Task: estimate the DFT-HSE06 result for Zn2OF2 (R3m).
Answer: computed direct band gap 1.64 eV

Q: What does DFT-r2SCAN give for ThOCN₂ (Cmcm, No. 63)?
A: The computed direct band gap is 2.97 eV.

Q: What does DFT-HSE06 give for KSbS₂ (C2/c, No. 15)?
A: The computed direct band gap is 2.37 eV, the D_calc is 3.07 g cm⁻³ and the signed distance to the hull of all other phases (positive above) is -37 meV/atom.
When it is measured, the band gap is 1.67 eV (polycrystal, 300 K, database entry flagged as not calculated) and the density is 3.26 g/cm³ (monoclinic, X-ray density).

Q: What does r2SCAN+rVV10 give for CdI2-type titanium dichloride (P3̄m1, No. 164)?
A: The computed direct band gap is 0.84 eV.

Task: estimate the DFT-HSE06 result for ScPO4 (Cmcm).
Answer: computed direct band gap 5.62 eV

Task: estimate the DFT-HSE06 result for Ta₃Pb₂TlO₁₀ (P4/mmm, No. 123).
Answer: computed direct band gap 4.15 eV, D_calc 9.20 g cm⁻³ and signed distance to the hull of all other phases (positive above) 51 meV/atom

Task: estimate the DFT-HSE06 result for HgCuBiOSe₂ (P2₁/m, No. 11).
Answer: computed direct band gap 0.48 eV

Task: estimate the DFT-r2SCAN result for ThNiSn (F-43m).
Answer: computed direct band gap 0.53 eV

Q: What does DFT-HSE06 give for Ti₃La₂O₉ (Cmmm, No. 65)?
A: The computed direct band gap is 3.69 eV.

Q: What does DFT-HSE06 give for AlTl₂F₅ (P4/mmm, No. 123)?
A: The computed direct band gap is 4.24 eV.

Q: What does DFT-r2SCAN give for magnesium metavanadate (MgV₂O₆) (C2, No. 5)?
A: The computed direct band gap is 3.20 eV.

Q: What does r2SCAN+U give for Fe4CrO8 (Cm)?
A: The computed direct band gap is 0.71 eV.

Task: estimate the DFT-HSE06 result for P2TeO7 (Cc).
Answer: computed direct band gap 5.39 eV

Q: What does DFT-r2SCAN give for Y2Be2SiO7 (P-421m)?
A: The computed direct band gap is 5.93 eV.

Task: estimate the DFT-HSE06 result for La3N2Br3 (C2/m).
Answer: computed direct band gap 2.79 eV and D_calc 4.99 g cm⁻³

Task: estimate the r2SCAN+U result for ScCu₄Cl₇ (F4̄3m, No. 216) (treated as non-magnetic).
Answer: computed direct band gap 1.66 eV

Q: What does HSE06+D3 give for Mn₂CaP₂ (P3̄m1, No. 164)?
A: The computed direct band gap is 2.09 eV and the D_calc is 3.64 g cm⁻³.

Q: What does HSEsol give for PdCa₂N₂ (Cmc2₁, No. 36)?
A: The computed direct band gap is 2.51 eV, the D_calc is 5.17 g cm⁻³ and the signed distance to the hull of all other phases (positive above) is 95 meV/atom.

Task: estimate the DFT-HSE06 result for lithium fluorosilicate (Li₂SiF₆) (P4₂/mnm, No. 136).
Answer: computed direct band gap 10.70 eV, D_calc 2.97 g cm⁻³ and signed distance to the hull of all other phases (positive above) 6 meV/atom
In experiments on Li2SiF6 (hexagonal, P321), the density is 2.8 g/cm³.

Q: What does r2SCAN+rVV10 give for RbAsCl₆ (R3̄m, No. 166)?
A: The computed direct band gap is 0.73 eV.

Q: What does DFT-HSE06 give for Li2Be2SbAs (P3m1)?
A: The computed direct band gap is 1.80 eV and the computed fundamental gap including spin–orbit effects is 1.28 eV.

Task: estimate the DFT-HSE06 result for GaBr (Cmcm).
Answer: computed direct band gap 1.95 eV

Q: What does DFT-HSE06 give for erniggliite (SnTl₂As₂S₆)?
A: The computed direct band gap is 1.80 eV.
Experiment gives SnTl2As2S6 (P-3) an optical gap of 1.68 eV (at an unstated temperature, by diffuse reflectance).

Q: What does DFT-HSE06 give for RbNaB₂F₈ (P3̄, No. 147)?
A: The computed direct band gap is 10.25 eV.

Task: estimate the r2SCAN+D4 result for Cu4SI2 (C2).
Answer: computed direct band gap 1.06 eV

Q: What does DFT-HSE06 give for TlYC₂N₄ (P3̄m1, No. 164)?
A: The computed direct band gap is 3.46 eV.

Task: estimate the r2SCAN+rVV10 result for CaBaAs₂O₇ (C2, No. 5).
Answer: computed direct band gap 4.42 eV

Q: What does DFT-HSE06 give for RhGaO₃ (Pna2₁, No. 33)?
A: The computed direct band gap is 3.24 eV.

Q: What does DFT-r2SCAN give for Sc4Sn3S12 (P2/m)?
A: The computed direct band gap is 1.06 eV.

Q: What does DFT-HSE06 give for YLiTe₂ (P3m1, No. 156)?
A: The computed direct band gap is 3.00 eV.

Task: estimate the DFT-HSE06 result for AlLi₃Se₃ (P1, No. 1).
Answer: computed direct band gap 3.60 eV

Q: What does DFT-HSE06 give for K2Ba2OTe2 (I4/mmm)?
A: The computed direct band gap is 3.27 eV.